Ba2SiO2S2 (P21/m), at 600 K | DFT-r2SCAN | force from third-order IFCs as % of that from second-order IFCs at classical thermal displacements 24 | four-phonon share of heat-carrying phonon scattering in per cent 15 | coherences' conductivity κ_C as a percentage of total lattice thermal conductivity 16
Sr2ZnReO6 (I4/m) | DFT-r2SCAN | modulus of the Re atomic spin moment with SO coupling 0.42 Bohr magnetons | total spin moment M_spin with spin–orbit coupling (SOC) 0.95 μB per formula unit
TiVGe (I4/mmm), uniaxial [100] strain of +0.5% | DFT-HSE06 | volume 14.8 Å3/atom
Pr3Lu3CrSbTe (P-6) | DFT-r2SCAN | theoretical density 7.93 g/cm3 | energy above the lowest-energy combination of other phases 30 meV per atom | density of states at the Fermi energy 0.34 per eV per atom
GeRuSe (Pmn21) | HSE06+SOC | intrinsic electron or hole concentration at 600 K 2.9e+15 cm⁻³ | intrinsic electron or hole concentration at 900 K 2.6e+17 cm⁻³
BaNdMn2O5 (P4/mmm) | DFT-r2SCAN | volume 13.3 Å3/atom
SmBr3 (Cmcm), (021) face, top layer Br, then Sm | r2SCAN+rVV10 | surface energy 0.22 J m⁻²
Ba2CoF6 (Cmce) | r2SCAN+U | pressure coefficient of the band gap dE_g/dP -16.0 meV/GPa | theoretical volumetric deformation potential of the energy gap 1.08 eV | theoretical logarithmic volume derivative of the minimum direct bandgap 0.99 eV | volume scaling exponent of the magnetic moment -0.01 | bulk modulus 67.3 GPa
Ti3RuRh2SiP2 (Amm2), spin-orbit: if heavy | DFT-r2SCAN | α²F-weighted log-average phonon energy from r2SCAN, including any correction for SOC 18.7 meV | intrinsic London penetration depth from r²SCAN, with any correction for spin-orbit coupling 126 nm | ξ_0 (clean limit, r2SCAN + any SOC correction) 84 nm | relative spread of the superconducting gap over the Fermi surface (r2SCAN, with any SOC correction) 37 % | electron–phonon coupling constant times mean square phonon energy (r2SCAN, including any spin–orbit correction) 277 meV²
ScPd5Zn4 (P4/mmm) | DFT-r2SCAN | average partial charge on scandium by Bader partitioning 1.59 e | average partial charge on palladium by Bader partitioning -0.67 e | average partial charge on zinc by Bader partitioning 0.44 e
Ir3Rh3Pt2Al8 (C2/m) | DFT-PBEsol | volume 13.5 Å3/atom
Ba4Y3F17 (P1) | DFT-r2SCAN | volume 14.9 Å3/atom
Y2IrGa (P4/mmm) | DFT-r2SCAN | nearest-neighbour bond length d(Y–Ga) 3.02 Å | nearest-neighbour bond length d(Y–Ir) 3.02 Å
SrCuSeF (P4/nmm), in the SrCuSF lattice | evGW@r2SCAN | theoretical min. direct gap 3.309 eV; vs experimental value: SrCuSeF (P4/nmm): band gap 2.8 eV (film, UV-vis-NIR optical transmission)
Na3Y2NpSe6 (C2/m) | r2SCAN+rVV10 | hole effective mass along the b axis 1.7 mₑ | a-axis hole effective mass 4.3 mₑ
Sc3InS (Pm-3m) | DFT-r2SCAN | elastic modulus c11 205 GPa | elastic modulus c12 19.7 GPa | elastic modulus c44 34.4 GPa
Pd2In (Pnma), (001) face | DFT-r2SCAN | surface energy 1.33 J m⁻²
Mg3N2 (Ia-3), Sn substituting for Mg, 1 in 24 | DFT-r2SCAN | theoretical largest energy gap near the Fermi level 1.153 eV | theoretical ε(lowest unoccupied) − ε(highest occupied) 0.492 eV; vs experimental value: undoped Mg3N2 (Ia-3): band gap 2.8 eV
K2BaHgBi2 (Pmc21) | r2SCAN+rVV10 | average partial charge on potassium by Bader partitioning 0.72 e | average partial charge on barium by Bader partitioning 1.27 e | average partial charge on mercury by Bader partitioning -0.38 e | average partial charge on bismuth by Bader partitioning -1.17 e
MgInSbTe (R3m) | G0W0 with spin-orbit coupling | theoretical band gap 1.12 eV
SrZrTeO6 (P312) | DFT-r2SCAN | bulk modulus B 95 GPa
Tm(HCO2)3 (R3m) | DFT-r2SCAN | refractive index n_⊥ for polarisation normal to c 1.730 | n_c 1.717
CrRh3 (P63/mmc) | r2SCAN+SOC | orbital moment per Rh atom (M ∥ c) -0.011 Bohr magnetons | orbital magnetic moment of rhodium with spins along the a axis -0.006 Bohr magnetons
As2Te5 (C2/m), conduction-band electrons | HSE06+SOC | thermopower at 600 K for a doping level of 1e+18 cm⁻³ 10 μV/K | thermopower at 600 K for a doping level of 1e+19 cm⁻³ -4 μV/K | thermopower at 600 K for a doping level of 1e+20 cm⁻³ -98 μV/K | thermopower at 600 K for a doping level of 1e+21 cm⁻³ -44 μV/K